First-principles data

We ran r²SCAN+D4 on SiCl2 (R-3) and found that its volume per atom is 28.9 Å^3/atom. In the lab, SiCl2 (C2/c) shows a volume of 30.35 Å³/atom (293 K, diffraction). We ran MACE-MPA-0+D3(BJ) (machine-learned potential) on a sheet of Bi4O4Cl3Br (Amm2) (2 layers) and found that its energy of cleavage is 0.35 J m-2. When SbBr4Cl (P-1) is calculated with r²SCAN+D4, the formation energy per atom is -0.52 eV per atom. When shandite-type In2Rh3S2 is calculated with r2SCAN, the electron-phonon resistivity at 300 K is 58.4 μΩ cm. We ran r²SCAN+rVV10 on KNa2SbS4 (I-42m) and found that its density ρ is 2.86 g/cm3 and its E_coh is 3.28 eV per atom. When KH (Fm-3m) is calculated with AM05, the volume per atom is 23.1 Å^3/atom. In the lab, KH (Fm-3m) shows a volume of 23.15 Å³/atom (diffraction). When α-GaCuO2 is calculated with AM05, the computed bandgap energy is 0.89 eV. When GaCuO2 (R-3m) is measured, the band gap is 2.55 eV (powder, optical absorption). We ran PBE on α-CrRbCl3 and found that its density ρ is 2.97 g/cm3, its signed distance to the hull of all other phases (positive above) is 86 meV/atom and its E_coh is 3.23 eV per atom. When a Cu-on-Ge substitution in ordered W0.5Mo0.5Ge0.5Si1.5 (Amm2) (substituted fraction x = 1/6) is calculated with PBE, the lattice parameter a is 4.581 Å, the lattice parameter b is 4.582 Å, the unit cell dimension c is 8.010 Å, the mean dopant–neighbour distance over the 10 closest atoms is 2.624 Å and the relative variation of the volume per atom is -0.329 %. We ran r2SCAN on ordered Sr0.5Ca0.5PbS2 (P21/m) and found that its electron DOS mass is 1.07 m_e, its electron effective mass in the lightest direction is 0.17 m_e, its largest principal value of the conduction-band effective mass tensor is 5.63 m_e, its interband spacing to the next-higher band at the electron band edge is 0.07 eV, its hole density-of-states effective mass is 1.22 m_e and its minimum eigenvalue of the hole effective-mass tensor is 0.16 m_e. When ZrCs2Cl4F2 (C2/m) is calculated with r²SCAN+rVV10, the formation energy per atom is -2.82 eV per atom. We ran r²SCAN+rVV10, from the optical spectrum on Bi4In4Cs3 (I4/mmm) (wavelength: 633, thickness: 10) and found that its intraband plasma frequency is 3.56 eV.